Computed values

crystal  symmetry  case  functional  result  observed
BaB$_{2}$O$_{3}$(OH)$_{2}$  P2/c  -  r2SCAN  volumetric mass density 4.05 g/cm3; energy relative to competing phases -10 meV per atom; cohesive energy per atom 5.71 eV/atom  BaB2O3(OH)2 (phase not stated): density = 3.3 g/cm³ (298 K)
SrTi$_{2}$O$_{5}$  Pmmn  -  r2SCAN  volumetric mass density 3.99 g/cm3; cohesive energy per atom 6.56 eV/atom  -
Li$_{3}$Sb (lithium antimonide)  Fm$\bar{3}$m  -  PBEsol  softest optical mode frequency at q = 0 (negative if unstable) 179.3 cm^-1  -
Na2CdO2  P21/c  -  r2SCAN  volumetric mass density 4.22 g/cm3; energy relative to competing phases 18 meV per atom; cohesive energy per atom 3.11 eV/atom  -
AgF4  R-3m  -  PBE  maximum local moment m$_{max}$ 0.08 μB; magnetization 0.03 T; magnitude of the spin polarization at the Fermi level 71 %; magnetic energy difference ΔE = E$_{other}$ − E$_{FM}$ (lowest-energy other order) 3 meV per magnetic atom  -
P4S5  P21/m  gap: HSE06, wavelength: 589, thickness: 500  an independent-particle absorption spectrum (r2SCAN, shifted to HSE06's gap)  calculated absorption onset relative to the band gap 0.03 eV; refractive index at 589 nm 2.46; birefringence at 589 nm 0.243  -
Cs$_{2}$PdCl$_{5}$  I4/mmm  -  r2SCAN+rVV10  volumetric mass density 3.57 g/cm3; energy relative to competing phases -9 meV per atom; cohesive energy per atom 3.18 eV/atom  -
AgCrP$_{2}$S$_{6}$ (silver chromium thiophosphate)  P2/c  -  PBE  volumetric mass density 2.88 g/cm3; energy relative to competing phases -19 meV per atom; cohesive energy per atom 3.56 eV/atom  -
wurtzite-stannite Cu2CdGeS4  Pmn21  -  r2SCAN  lowest direct bandgap of the r²SCAN bands used as model input 0.86 eV  band gap = 2.05 eV (orthorhombic wurtzite-like, quoted from earlier experiment)
TlAcSe$_{2}$  Fm$\bar{3}$m  -  r2SCAN+rVV10  V/N 28 Å³ per atom  -
LiV(PO4)(OH)  P-1  -  r2SCAN  volumetric mass density 3.23 g/cm3; energy relative to competing phases -13 meV per atom; cohesive energy per atom 5.26 eV/atom  -
TiNiSi  F$\bar{4}$3m  -  PET-OMAD-S (machine-learned potential)  bulk modulus K 154 GPa  -
GaSeBr  P6$_{3}$mc  -  r2SCAN  m$_{e}$* 0.19 m₀  -
Cd$_{4}$S$_{3}$Te  P3m1  point defect Cl$_\text{S}$ (site 2 of 3), on 1 of 12 sublattice sites  r2SCAN+D3(BJ)  calculated largest energy gap near the Fermi level 0.253 eV; calculated electronic gap between occupied and empty levels 0.000 eV  -
LiTi$_{2}$O$_{4}$  Imm2  -  r2SCAN  volumetric mass density 3.99 g/cm3; cohesive energy per atom 6.25 eV/atom; DOS at the Fermi level 0.202 per eV per atom  -
TaOF$_{3}$ (tantalum oxytrifluoride)  Cmcm  -  r2SCAN+rVV10  energy of exfoliation 27.9 meV/Å^2  -
K$_{4}$MnMo$_{3}$O$_{12}$  P1  transition: Néel  r2SCAN+U fit to orders  Curie–Weiss temperature Θ$_{CW}$ from exchange parameters fitted to magnetic orderings -52 K  -
V$_{6}$CoRh  Pm$\bar{3}$  -  r2SCAN  volumetric mass density 7.55 g/cm3; energy relative to competing phases 11 meV per atom; cohesive energy per atom 5.03 eV/atom; DOS at the Fermi level 0.54 per eV per atom  -
Rb$_{3}$AlP$_{2}$  Ibam  -  r2SCAN  volumetric mass density 2.99 g/cm3; cohesive energy per atom 2.69 eV/atom  -
Al$_{2}$I$_{3}$Br$_{3}$  Cm  -  rev-vdW-DF2  V/N 31 Å³ per atom  -
D022 HfGa$_{3}$  -  -  PBEsol  logarithmically averaged phonon energy ħω_log 14.6 meV; product λ⟨ω²⟩ of EPC constant and mean square phonon frequency 77 meV²  -
FeScO$_{2}$(OH)$_{2}$  Fdd2  -  r2SCAN+U  V/N 9 Å³ per atom  -
KCuZnS2  I-4m2  -  HSE06  calculated VBM–CBM gap 2.6 eV  -
Mn$_{2}$SiO$_{4}$ (manganese orthosilicate)  Imma  -  r2SCAN+U  net spin moment 0.0 μ_B/atom  -
CaLaRu$_{4}$Be$_{4}$  P4/mmm  -  r2SCAN+rVV10  maximum local moment m$_{max}$ 0.36 μB; magnetization 0.00 T; magnitude of the spin polarization at the Fermi level 0.0 %; magnetic energy difference ΔE = E$_{other}$ − E$_{FM}$ (lowest-energy other order) 0.0 meV per magnetic atom  -
TlGe$_{2}$SbSe$_{6}$  P1  -  r2SCAN+rVV10  volumetric mass density 5.44 g/cm3; cohesive energy per atom 3.25 eV/atom  -
WC-type niobium nitride  P$\bar{6}$m2  -  LDA  calculated VBM–CBM gap 0.0 eV  NbN (phase not stated): band gap = 0 eV (a metal, no gap)
Ra$_{2}$SiO$_{4}$  P$\bar{3}$m1  -  r2SCAN  volumetric mass density 7.04 g/cm3; energy relative to competing phases 95 meV per atom; cohesive energy per atom 5.78 eV/atom  -
Mg$_{2}$SnGeP$_{4}$  I$\bar{4}$  -  r2SCAN  net spin moment 0.0 μ_B/atom  -
Ga$_{2}$InP$_{3}$  P3m1  -  PBE  enthalpy of formation -0.3 eV/atom  -
SnO  Pmc21  -  r2SCAN+rVV10  lowest zone-center optical phonon frequency 49 cm^-1; highest zone-centre phonon wavenumber with the longitudinal-optical (LO) correction 625 cm^-1  -
antiperovskite La3InN  Pm-3m  -  PET-OMAD-S (machine-learned potential)  bulk modulus K 66 GPa  -